Computed values

[DFT-r2SCAN] tetragonal Pd9Au2Sn in #123: unscreened plasma energy of free electrons = 3.96 eV, least unscreened plasma energy over polarisations = 3.56 eV, plasmonic quality −ε1/ε2 at 633 nm = 0.65, sunlight absorbed by an opaque piece = 31 %, daylight through a 10 nm film = 28 %, width of hyperbolic range = 0.00 eV
[DFT-r2SCAN] PdTe2 in P-3m1, -1% uniaxial strain along [11-20]: volume = 25.1 Å³ per atom [lab value: unstrained PdTe2 (P-3m1): volume 23.90 Å³/atom (113 K, diffraction)]